Within hybrid DFT (HSE06), a (11-1) slab of AgTiO5As (space group C2/c, monoclinic) (O-terminated, with Ti beneath, from the bulk band edges) is found to have a surface ionization energy of 7.08 eV.

O-site F in yttrium(III) carbonate (space group I2_13, cubic) (12b site (0.48, 0, 0.25)) was studied in hybrid DFT (HSE06) (remark: further charges may be stable), where its (+1/-1) defect level above the top of the valence band equals 4.42 eV and its (+1/-1) defect level below the bottom of the conduction band equals 3.30 eV.

Ni3Y2Si5 (space group Ibam, orthorhombic) was studied in DFT (r2SCAN), where its real part of the dielectric function at 633 nm equals 3.8 and its imaginary part of the dielectric function at 633 nm equals 18.

Li2BaGeSe3S (space group Cm) was studied in r2SCAN+rVV10, where its formation enthalpy equals -1.37 eV atom⁻¹.

V3B7 (space group P6/m, hexagonal) was studied in DFT (r2SCAN), where its cell volume per atom equals 8.0 Å^3/atom.

FeAuO4 (space group I41md) was studied in r2SCAN+U, where its spacing between the uppermost valence band and the next one of like spin equals 0.09 eV.

Within r2SCAN+rVV10, Al3NiAu2Ti2Hf (space group Amm2, orthorhombic) is found to have a formation enthalpy of -0.58 eV atom⁻¹.

NiCu7 (space group Fm-3m) was studied in PBEsol+DMFT at 600 K with a fixed double counting, paramagnetic, where its charge gap of the paramagnetic DMFT solution equals 0.0 eV, its ratio of the DMFT effective mass to the band mass equals 1.15, its DMFT electronic specific heat coefficient per formula unit equals 7.1 mJ/(mol K²), its largest single-axis instantaneous local moment from dynamical mean-field theory equals 0.95 μ_B and its largest long-lived local moment along one axis in paramagnetic DMFT equals 0.08 μ_B.

Fe2Cu3CaSb2O12 (space group Pn-3, cubic) was studied in r2SCAN+U, where its density-of-states mass of conduction electrons equals 20 m₀, its effective density of states for electrons at room temperature equals 2.3e+21 per cm³, its spacing of the two lowest conduction bands in the spin channel of the CBM equals 0.00 eV, its energy distance to the bottom of the conduction band of opposite spin equals 0.06 eV, its effective hole mass equals 4.1 m₀ and its mh* (DOS) equals 3.6 m₀.

Ta3P (space group I-4, tetragonal) was studied in DFT (r2SCAN), where its bulk modulus equals 235 GPa.

Within DFT (r2SCAN), IrSnCdO6 (space group P312, trigonal) is found to have a shear modulus G of 48 GPa and a tensile modulus of 127 GPa.

tetragonal scheelite BiVO4 (space group I41/a) was studied in r2SCAN+rVV10, where its calculated energy gap equals 2.38 eV.

Within r2SCAN+U, WAmRa2O6 (space group Fm-3m, cubic) is found to have a volume-normalised absorption cross-section of a small spherical particle in water over 400–700 nm of 0.09 μm²/μm³ and a volume-normalised absorption cross-section of a small spherical particle in water over 700–1350 nm of 25 μm²/μm³.

glassy MgO-doped HfO2 (6 mol% MgO) was studied in DFT (r2SCAN) (remark: a learned potential made the glass), where its static k value equals 18.390.

TiGa3/Si(001) was studied in r2SCAN with HSE06 band edges (remark: this method failed its lab check), where its n-type Schottky barrier equals 0.19 eV and its p-type Schottky barrier equals 0.93 eV.

B4TeO8 (space group C2/c, monoclinic) was studied in DFT (r2SCAN), where its mean atoms-in-molecules (AIM) basin volume for B equals 1.2 Å3, its mean atoms-in-molecules (AIM) basin volume for Te equals 14.8 Å3 and its mean atoms-in-molecules (AIM) basin volume for O equals 11.7 Å3.

Within r2SCAN+rVV10, Sr11Cd6Sb12 (space group C2/m) is found to have an average QTAIM charge of Sr of 1.41 e, an average QTAIM charge of Cd of 0.11 e and an average QTAIM charge of Sb of -1.35 e.

Within r2SCAN shifted to the HSE06 gap, TmPS (space group Pnma, orthorhombic) is found to have an a-axis refractive index at 589 nm of 4.01, a refractive index for 589 nm light polarised parallel to the b-axis of 4.16 and a nc(589 nm) of 3.21.

Within r2SCAN+U, Ti2VO4 (space group Fdd2) is found to have a phonon free energy at 50 K of 68 meV atom⁻¹, a phonon free energy at 100 K of 67 meV atom⁻¹, a phonon free energy at 200 K of 61 meV atom⁻¹, a phonon free energy at 298 K of 47 meV atom⁻¹, a phonon free energy at 600 K of -30 meV atom⁻¹ and a phonon free energy at 1000 K of -188 meV atom⁻¹.

rock-salt barium monoxide was studied in DFT (r2SCAN), where its Hill-averaged Poisson ratio equals 0.289, its speed of sound (longitudinal, polycrystalline) equals 4.591 km s⁻¹, its S-wave velocity of the polycrystalline material equals 2.501 km s⁻¹ and its Debye characteristic temperature from elastic data equals 299.7 K. Experimentally, BaO (Fm-3m) has a Poisson's ratio of 0.297 (isotropic average of measured elastic constants), a longitudinal speed of sound of 4.489 km/s (rock salt, 280 K, adiabatic, Hill average of single-crystal constants, ultrasonic pulse), a transverse speed of sound of 2.43 km/s (rock salt, polycrystal) and a Debye temperature of 297 K (rock salt, 296 K, from elastic constants, Hill average of single-crystal constants).

Sr2PdTeO6 (space group C2/m) was studied in DFT (r2SCAN), where its frequency of the highest polar LO mode equals 729 cm-1.

Within MPB, on r2SCAN+rVV10 with the gap of HSE06, InScTe3 (space group Cmc2_1, orthorhombic) is found to have a minimum center-to-center spacing of two waveguides at a wavelength of 1550 nm of 1095 nm.

Within r2SCAN with HSE06 band edges, interstitial Bi in Bi2Ti4O11 (space group C2/c) (in the growth that favours it most) (remark: further charges may be stable) is found to have a formation energy at the VBM for charge state +4 of -4.57 eV, a formation energy at the VBM for charge state +3 of -3.82 eV and a formation energy at the VBM for charge state +1 of 2.46 eV.

Ga on the Al site in chalcopyrite AlGaP2 (growth conditions most conducive to defect formation) was studied in r2SCAN with HSE06 band edges, where its formation energy at the VBM for charge state 0 equals 0.01 eV.